First-principles data

crystal & space group & system & experiment & method & remark & highest Γ-point phonon frequency [cm-1] \\
\hline
tetragonal SrAgGaGe2 & I-4m2, tetragonal & - & - & PET-MAD-S 1.6 (machine-learned potential) & without LO-TO splitting & 218 \\
Sr3Zn3BiAs2H3 & R3 & at 5 GPa & - & HSE06 & without LO-TO splitting & 1283 \\
hexagonal Zr5CuSn3 & P63/mcm, hexagonal & - & - & r2SCAN & without LO-TO splitting & 248 \\
L21 Co2MnGa & - & uniaxial strain ε = +3% along [111] & Co2MnGa (Fm-3m): highest zone-centre phonon 260 cm⁻¹ (film, room-temperature infrared reflectance and transmittance) & HSE06 & doubtful; without LO-TO splitting & 253 \\
orthorhombic Mg2(O2)F5 & Cmmm, orthorhombic & - & - & r2SCAN & has imaginary modes; without LO-TO splitting & 1792 \\
orthorhombic TiMo7 & Cmmm, orthorhombic & - & - & EAM (force field) & without LO-TO splitting & 291 \\
MgMn2(BO3)2 & R-3 & - & - & r²SCAN+U & without LO-TO splitting & 1217 \\
hexagonal LiPtGa & P63/mmc, hexagonal & lattice fixed to that of ZrPtGa & - & PBEsol & without LO-TO splitting & 332 \\